Simulation summary

When TlSe-type TlInSe$_2$ is calculated with PBEsol, the a-axis lattice constant is 7.987 Å, the length of lattice vector c is 6.814 Å, the density is 7.290 g/cm^3 and the mean nearest-neighbour (NN) spacing is 2.817 Å. As measured, it has a = 8.075 Å and a density of 7.18 g/cm³ (tetragonal, single crystal, 293 K). We ran Boltzmann transport at a constant relaxation time (r2SCAN's bands fitted to HSE06's, with spin-orbit coupling) on β-BiI and found that its p-type PF_max (600 K, τ = 10 fs) is 9.0 μW/(cm K²), its p-type PF_max (best axis, 600 K, τ = 10 fs) is 27.6 μW/(cm K²), its undoped Seebeck coefficient at 600 K is -33 μV/K, its inertial (conductivity) effective mass at 600 K with 10²⁰ electrons/cm³ is 0.25 m0, its n-type Seebeck coefficient S (CRTA, n = 10²⁰ cm⁻³, T = 600 K) is -63 μV/K and its hole conductivity effective mass m*$_c$ (p = 10²⁰ cm⁻³, T = 600 K) is 0.38 m0. We ran r2SCAN+rVV10 on Na$_5$In$_2$S$_2$ (Cmcm) and found that its width of the photon-energy range with indefinite permittivity is 0.95 eV, its chroma C* is 1, its lightness L* is 80, its CIELAB red–green component is 0.00, its b* value is 1 and its smallest principal plasma frequency ħω_p is 0.01 eV. When Ba$_2$HfMoO$_6$ (P4/mmm) is calculated with HSE06, the density is 7.70 g/cm^3. When ScOF (Imma) is calculated with HSE06, the computed smallest direct gap is 5.99 eV, the density is 3.15 g/cm^3 and the energy relative to competing phases is 115 meV/atom. We ran mBJ on SiC (P3m1) (at 2.5 GPa) and found that its CBM effective mass is 0.39 m0. Experimentally, SiC (phase not stated) at ambient pressure has an electron mass of 0.6 m_e (mean value). When YBO3 (Pnma) is calculated with r2SCAN+U, the density is 4.09 g/cm^3. We ran r2SCANh on double perovskite Sr$_2$ZnWO$_6$ (P2$_1$/c) and found that its V/N is 12.4 Å³/atom. Experimentally, it has a volume of 12.52 Å³/atom (diffraction).